crystal	symmetry	system	theory	remark	result	experiment
A15 triniobium aluminide	-	-	r²SCAN+D4	-	formation energy from the elements -0.2 eV per atom	formation enthalpy = -77 kJ/mol (powder, 298 K, Knudsen effusion vapour pressure)
bcc Ta (111)/rhombohedral Al2O3 (0001)	-	-	r²SCAN+rVV10	this method failed a lab check: work of separation	work of separation per unit area 3.49 J/m2	-
Pd5Ba2Ge4	Cmce	-	r²SCAN	metallic, and in good metals electrons carry most of the heat	ratio of bulk to shear moduli (K/G) 2.55; speed of sound (longitudinal) 4.04 km s⁻¹; transverse speed of sound 2.05 km s⁻¹; average elastic wave velocity v_m 2.30 km s⁻¹; Debye temperature (Θ_D) 247 K; κ_ph,min 0.59 W/(m K)	-
Fr3Y(AsO4)2	P-3m1	-	r²SCAN	-	formation energy from the elements -2.2 eV per atom	-
dilithium peroxide	C2/m	electrons in the conduction band	r²SCAN + SOC	-	maximum power factor divided by relaxation time at 300 K 9.7 ×10¹⁰ W/(m K² s); maximum power factor divided by relaxation time at 600 K 25 ×10¹⁰ W/(m K² s); maximum power factor divided by relaxation time at 900 K 43 ×10¹⁰ W/(m K² s)	-
Sr2K2TeO6	C2/m	-	r²SCAN	-	energy separation ΔE to the next valence band 0.12 eV	-
amorphous Si72Y28 oxynitride with 52% N	-	-	r²SCAN+rVV10	a learned potential made the glass	ε_∞ 3.78; ε_s 11.4	-
I4/mcm Ta2Ni(211) on Fm-3m LiH(100)	-	-	r²SCAN+rVV10 with HSE06 band edges	this method failed a lab check: a barrier's change between two metals on one substrate	Φ_Bn 0.29 eV; Φ_Bp 3.67 eV	-
IrSF	P3m1	electrons in the conduction band	HSE06 + SOC	-	maximum power factor divided by relaxation time at 300 K 20 ×10¹⁰ W/(m K² s); maximum power factor divided by relaxation time at 600 K 47 ×10¹⁰ W/(m K² s); maximum power factor divided by relaxation time at 900 K 64 ×10¹⁰ W/(m K² s)	-
Ba8Rh3Pd	R-3m	-	r²SCAN+rVV10	-	principal EFG component V_zz at the Rh site -3.20 ×10²¹ V/m²; η_Q(Rh) 0.11; principal EFG component V_zz at the Pd site -4.02 ×10²¹ V/m²; η_Q(Pd) 0.00; magnitude of C_Q(Pd) 64.2 MHz; highest Pd NQR frequency 19.3 MHz	-
Pr2Zn6Ge3	P-62m	-	r²SCAN	metallic, and in good metals electrons carry most of the heat	ratio of bulk to shear moduli (K/G) 1.47; speed of sound (longitudinal) 4.75 km s⁻¹; transverse speed of sound 2.84 km s⁻¹; average elastic wave velocity v_m 3.14 km s⁻¹; Debye temperature (Θ_D) 352 K; κ_ph,min 0.82 W/(m K)	-
Ni3Co3Fe(10-10)	P6_3/m	-	r²SCAN	-	specific surface energy 2.6 J/m2	-
trigonal Sb2Te (0001)/orthorhombic BiTi8O7 (010)	-	-	r²SCAN+rVV10	-	work of separation per unit area 0.948 J/m2; minimum atom–atom distance between film and substrate 2.88 angstrom; work function of Sb2Te minus that of BiTi8O7 1.64 eV	-
MgGe2O5	P-1	aluminum substitutional on germanium, 1b site (0, 0, 0.5), under growth conditions most favorable to the defect	r²SCAN with HSE06 band edges	further charges may be stable	formation energy at the VBM for charge state -1 2.75 eV	-
hafnium trisulphide	Cmcm	-	r²SCAN+rVV10 and r²SCAN	-	Fröhlich polaron constant α of conduction electrons 0.740; electron-polaron binding energy E_b 25 meV; conduction-band polaron mass 0.76 m₀; Fröhlich α (holes) 0.887; polaron binding energy for holes 30 meV; polaron mass for holes 1.2 m₀	-
AsS2	P21	at 300 K	r²SCAN+rVV10	-	κ_L along a 1.7 W/(m K); LTC along the b-axis 1.2 W/(m K); lattice thermal conductivity along the c axis 1.9 W/(m K)	-